First-principles data

r²SCAN predicts that L21 ScPd2Al has a Drude plasma frequency calculated with r2SCAN of 5.95 eV, a r2SCAN resistivity of a square wire of width 8 nm at 300 K of 26.4 uOhm cm, a phonon-limited resistivity at 77 K from the Ziman formula (r2SCAN) of 4.18 uOhm cm, a phonon-limited (1/ρ)(dρ/dT) at T = 300 K of 0.35 % per K, an electron transport lifetime τtr at 300 K (Drude model, r2SCAN) of 7.0 fs and a resistivity ratio of the least conductive to the most conductive direction at the r2SCAN level of 1.

r²SCAN predicts that KSrTaO4 (I4mm) has a theoretical density of 6.00 g/cm^3 and an E_coh of 6.12 eV atom⁻¹.

r2SCANh gives BaAl4Se7 (Pc) a theoretical direct band gap of 3.54 eV, a theoretical density of 4.14 g/cm^3 and an energy above the convex hull of competing phases of 16 meV atom⁻¹.

PET-OMAD-S (machine-learned potential) predicts that LiZn3 (P6_3/mmc) has a stiffness matrix element C44 of 45.38 GPa, a highest Γ-point phonon frequency of the simulation cell of 396.7 cm^-1, a Voigt-Reuss-Hill Poisson ratio ν_VRH of 0.273, a longitudinal sound velocity vl (polycrystalline) of 4.248 km s⁻¹, a transverse acoustic velocity vT in polycrystalline form of 2.374 km s⁻¹ and a Debye temperature from elastic constants of 330.4 K.

r²SCAN predicts that MgIr4Al3 (P4/mmm) has a theoretical density of 13.31 g/cm^3, an energy above the convex hull of competing phases of -5 meV atom⁻¹, an E_coh of 6.07 eV atom⁻¹ and a DOS at EF of 0.14 per eV per atom.

r2SCAN+rVV10, for the best-conducting or the mean polarisation gives Ca2N (R-3m) a threshold energy for interband transitions to give ε″ = 1 (most conductive or averaged polarisation) of 1.93 eV and a first plasmon energy Ep (best-conducting or mean polarisation) of 1.45 eV.

GGA-PBEsol gives rock-salt CdS (Fm-3m) an average volume per atom of 19.6 Å3/atom. When CdS (F-43m) is measured, the volume is 24.81 Å³/atom (diffraction).

HSE predicts that Cs3NaMo2O8 (P-3m1) has a theoretical band-gap energy of 6.08 eV.

HSE predicts that LiBO2 (Pca21) has a theoretical band-gap energy of 9.95 eV. When LiBO2 (P21/c) is measured, the optical gap is 7.56 eV (vacuum-UV transmission cutoff).

RPBE gives PtPd3Ni2Si3 (Amm2) a theoretical band-gap energy of 0.00 eV.

a thermal average over PBEsol's bands (fitted to HSE06's, with spin-orbit coupling) predicts that orthorhombic diantimony trisulfide (carriers: electrons) has a conduction-band conductivity mass m*σ based on HSE06 band energies of 0.476 m0.

GGA-PBE gives Sn2Ge (Fm-3m) a DOS within ~0.2 eV of EF of 0.402 states/eV per atom and an average vF of 9.003 10⁵ m/s.

r2SCAN predicts that lithium-doped ZnTe containing 3 mol% MgTe, with a dopant concentration of 10^18.3 cm⁻³, after growth in 10^0 bar of hydrogen at 1000 °C and anion share 0.55 followed by annealing at 450 °C has a common logarithm of the number of holes per cubic centimeter of 18.66, a log₁₀ solid solubility (cm⁻³) of 20.64 and a supersaturation in energy terms of -0.779 eV.

PBE+D3(BJ) predicts that a free-standing 2D crystal of dibismuth tritelluride (R-3m) (2 layers thick) has a cleavage energy Ecl of 0.46 J m⁻².

r²SCAN gives EuIn4 (C2/m) an average volume per atom of 27.7 Å3/atom. Experimentally, it has a volume of 27.29 Å³/atom (diffraction).

r2SCAN+D4 gives LaBiO2Te (I4mm) an average volume per atom of 21.1 Å3/atom.

r2SCAN+rVV10 gives vanadium difluoride (P-31m) a ΔHf of -3.04 eV atom⁻¹.

PBEsol+DMFT at 600 K with a fixed double counting predicts that infinite-layer LaNiO2 (double counting: fixed, kelvin: 600) has a smaller of the magnetic-ion shares of the valence and conduction band edge states in DMFT, taken as 0 when no gap exists or a wide band sets it of 0.0 %.

r2SCAN predicts that ZnTe grown at 700 °C (anion share 0.5) with As at a doping level of 10^17.9 cm⁻³ has a common logarithm of the number of holes per cubic centimeter of 17.89, an acceptor level EA of 0.0447 eV and a supersaturation in energy terms of -0.724 eV.

DD-r2SCANH with spin-orbit coupling gives BaCuGa3N4 (Cm) a theoretical band-gap energy of 1.32 eV.

GGA-PBEsol predicts that Zn2SnGeN4 (Pc) (+2% uniaxial strain along [100], other dimensions held) has a nearest-neighbor distance averaged over all atoms of 1.958 angstrom, a shortest Ge nearest-neighbour distance of 1.880 angstrom and a longest Ge bond length in the first coordination shell of 1.910 angstrom.

DD-RSH-CAM predicts that Sb2Te5O16F8 (P-1) has a theoretical fundamental gap at the DD-RSH-CAM level of 5.27 eV.

r²SCAN predicts that KFe3VO7 (P3) has a maximum on-site magnetic moment of 3.64 μ_B, a net magnetization of 0.29 T, a magnitude of the spin polarization at the Fermi level of 100 % and a magnetic energy difference ΔE = E_other − EFM (lowest-energy other order) of -213.7 meV per magnetic atom.

HSE06@PBE predicts that B2AsSb (R3m) (+3% biaxial strain parallel to (11-20)) has a theoretical Eg (direct) of 1.731 eV.